DFT results

antiperovskite Ni3ZnN by r2SCAN meta-GGA → volume 10.3 Å³/atom
trigonal tin(IV) sulfide [P-3m1] by HSE06 hybrid DFT → volume 26.6 Å³/atom
rhombohedral FeCuO3 (iron copper oxide) [R-3] by r2SCAN meta-GGA (remark: not the ground state) → volume 9.3 Å³/atom
tetragonal intermetallic TaPt2Ni [I-4m2] by HISS+SOC → volume 14.3 Å³/atom
trigonal intermetallic CoNi2Cu2 [P-3m1] by r2SCAN meta-GGA → volume 10.9 Å³/atom
orthorhombic Ti2Rh4SiGe [Cmmm], -0.75% isotropic strain within the (001) plane by HSE06 hybrid DFT → volume 13.5 Å³/atom
Mg2Pd5Ag [Pbam] by r2SCAN meta-GGA → volume 15.5 Å³/atom
tetragonal intermetallic Mg6CdAl [P4/mmm] by HSEsol → volume 21.0 Å³/atom
tetragonal Hf2Cu2SnSiAs2 [P-4m2] by r2SCAN+SOC → volume 17.0 Å³/atom
trigonal ScInPbBr6 (scandium indium lead bromide) [P312] by GGA-PBEsol → volume 34.8 Å³/atom
ZrGe7 [Pmma] by r2SCAN meta-GGA → volume 21.2 Å³/atom
monoclinic intermetallic V4Ru5Ir [C2/m] by r2SCAN meta-GGA → volume 13.5 Å³/atom
hexagonal Sr3GaN3 (strontium gallium nitride) [P6_3/m] by r2SCAN meta-GGA → volume 19.2 Å³/atom [observed: volume 19.25 Å³/atom (235 K, diffraction)]
double perovskite Ba2ZnMoO6 by CHGNet 0.3.0+D3(BJ) (machine-learned potential) → volume 13.7 Å³/atom
tetragonal potassium aluminum tetrafluoride [P4/mbm] by r2SCAN+rVV10 → volume 12.7 Å³/atom [observed: volume 13.05 Å³/atom (diffraction)]
La3MoS6 [Pnnm] by HSE06+D3 → volume 21.8 Å³/atom